DFT results

| crystal | symmetry | system | experimental value | functional | remark | result |
|---|---|---|---|---|---|---|
| Ca2GaRuO6 | P21/c | - | - | r2SCAN meta-GGA | - | volume 11.1 Å³ per atom |
| chalcopyrite copper gallium telluride | - | temperature: 300 | thermal conductivity = 5.5 W/(m K) (polycrystal, 97% dense, 300 K, absolute steady-state method) | GGA-PBEsol | - | lattice thermal conductivity along c at 300 K by the Boltzmann equation in PBEsol 12.91 W/(m K) |
| ordered VS0.8Se1.2 | P3m1 | ε_[1-100] = -3.6%, uniaxial | - | DFT-LDA | - | density of states within about 0.4 eV of the Fermi level 0.645 states/eV per atom |
| Ba8PdPt2In | P2/m | - | - | r2SCAN meta-GGA | - | bulk modulus 20 GPa |
| Co3Ni | Pm-3m | - | - | r2SCAN meta-GGA | - | theoretical band gap 0.00 eV |
| KBa2P5 | Cmc21 | - | - | r2SCAN+rVV10 | - | mean Bader charge (K) 0.79 e; mean Bader charge (Ba) 1.35 e; mean Bader charge (P) -0.70 e |
| BaCa2EuSb2O | I4mm | - | - | r2SCAN+rVV10 | - | formation energy -1.90 eV per atom |
| BaPdAgGe2 | I-4m2 | - | - | r2SCAN meta-GGA | - | colour CIELAB (L*) 71; colour CIELAB (a*) 9; colour CIELAB (b*) 5; colour CIELAB (C*) 11 |
| WC-type NbN | P-6m2 | dilute Te solute | - | r2SCAN meta-GGA | it replaces Nb; with a chemical potential of -1.63 eV for the replaced atom | heat of solution from its element 5.24 eV |
| LaAg3Au | Imm2 | - | - | r2SCAN meta-GGA | - | volume 21.8 Å³ per atom |
| MgCd7Te8 | F-43m | Li on Mg's site, in the growth that favours it most | - | r2SCAN+rVV10 with HSE06 band edges | - | formation energy with Fermi level in mid gap 0.20 eV |
| MnB4O7 | Cmcm | at 300 K | - | r2SCAN+U | - | lattice thermal conductivity (a) 23 W/(m K); lattice thermal conductivity (b) 25 W/(m K); lattice thermal conductivity (c) 25 W/(m K) |
| KSn2 | P63/mmc | - | - | r2SCAN meta-GGA | - | mean Bader charge (K) 0.74 e; mean Bader charge (Sn) -0.37 e |
| SbBO3 | P21/c | - | - | r2SCAN+rVV10 | - | mean on site force constant (Sb) 295 N/m; mean on site force constant (B) 602 N/m; mean on site force constant (O) 320 N/m |
| cubic calcium(110)/cubic RuGe(110) | - | - | - | r2SCAN+rVV10 | - | shortest distance across 2.78 Å; interface dipole -2.19 eV |
| RbPaVO4 | Imma | - | - | r2SCAN+U | - | energy above hull 217 meV/atom; density 6.19 g/cm³; formation energy with spin-orbit coupling -2.865 eV/atom |
| Zr2CuGe4 | Cmcm | - | - | r2SCAN+rVV10 | - | formation energy -0.60 eV per atom |
| ScCuGa5 | P4/mmm | - | - | r2SCAN meta-GGA | - | energy of the cheapest swap of two unlike atoms 0.87 eV |
| C22H42 | P-1 | - | - | r2SCAN+rVV10 | - | elastic constant (C44) 9.8 GPa; elastic constant (C55) 7.2 GPa; elastic constant (C66) 6.5 GPa; elastic constant (C14) 1.2 GPa; elastic constant (C15) 0.1 GPa; elastic constant (C16) 0.0 GPa |
| LiGaSi | F-43m | free holes | - | HSE06 + SOC | - | highest power factor over relaxation time (300 K) 17 ×10¹⁰ W/(m K² s); highest power factor over relaxation time (600 K) 45 ×10¹⁰ W/(m K² s); highest power factor over relaxation time (900 K) 76 ×10¹⁰ W/(m K² s) |
| ScTaV2O6 | R3 | - | - | r2SCAN+U | - | energy above hull 6 meV/atom; density 6.24 g/cm³; formation energy with spin-orbit coupling -2.993 eV/atom |
| CaPb3 | Pm-3m | conduction-band electrons | - | HSE06 + SOC | - | highest power factor over relaxation time (300 K) 39 ×10¹⁰ W/(m K² s); highest power factor over relaxation time (600 K) 77 ×10¹⁰ W/(m K² s); highest power factor over relaxation time (900 K) 74 ×10¹⁰ W/(m K² s) |
| α-MoGe2(001)/hexagonal zirconium(10-10) | - | - | - | r2SCAN+rVV10 | - | work of separation 4.14 J/m²; shortest distance across 2.63 Å; contact potential 0.43 eV |
| NiZrTeO6 | P-31c | - | - | r2SCAN+U | - | distance to the next valence band of its spin 0.10 eV |
| lutetium monosilicide/silicon(110), with Li segregation | - | - | - | r2SCAN with HSE06 band edges | this method failed its lab check | electron barrier 0.50 eV; hole barrier 0.62 eV |
| InGa3Se4 | P63mc | - | - | r2SCAN+rVV10 and r2SCAN | - | strongest infrared line 208 cm-1; strongest infrared line's intensity 461 km/mol; total infrared intensity 1116 km/mol; highest polar longitudinal frequency 303 cm-1 |
| LaAl4AgS8 | R3m | - | - | r2SCAN meta-GGA | - | formation energy -1.34 eV per atom |
| Zr3S2Se4 | C2/m | sheet, 2 layers | - | SevenNet-0+D3(BJ) (machine-learned potential) | - | cleavage energy 0.44 J/m² |
| SrAg2SnSe4 | I222 | - | - | r2SCAN + SOC | The undoped crystal's own electrons and holes change the coefficient by 10 μV/K or more up to 10¹⁸ per cm³ at 300 K, up to 10¹⁹ at 600 K and up to 10¹⁹ at 900 K, and the second set's often at heavier doping and lower temperature too. Those values hang on the gap, and on giving electrons and holes the same relaxation time. r2SCAN usually makes a gap too narrow. HSE06 gives these bands a gap of 0.62 eV | undoped carriers of each sign (300 K) 1e+17 per cm³; undoped carriers of each sign (600 K) 2e+18 per cm³; undoped carriers of each sign (900 K) 8.2e+18 per cm³ |
| Sr2Pd6BAs | R-3m | - | - | r2SCAN meta-GGA | - | interband ε2 (3 eV) 8.9; interband ε2 (5 eV) 4.8 |
| ScNiSn2 | Cmcm | - | - | r2SCAN meta-GGA | - | field gradient Vzz (Sc) -0.17 ×10²¹ V/m²; field gradient's asymmetry (Sc) 0.32; quadrupole coupling size (Sc) 0.879 MHz; highest NQR line (Sc) 0.186 MHz; field gradient Vzz (Ni) -1.44 ×10²¹ V/m²; field gradient's asymmetry (Ni) 0.03 |
| Au3In | Pmmn | at 6 GPa | - | r2SCAN meta-GGA | - | lowest optical phonon at the zone centre (negative if imaginary) 48.36 cm⁻¹ |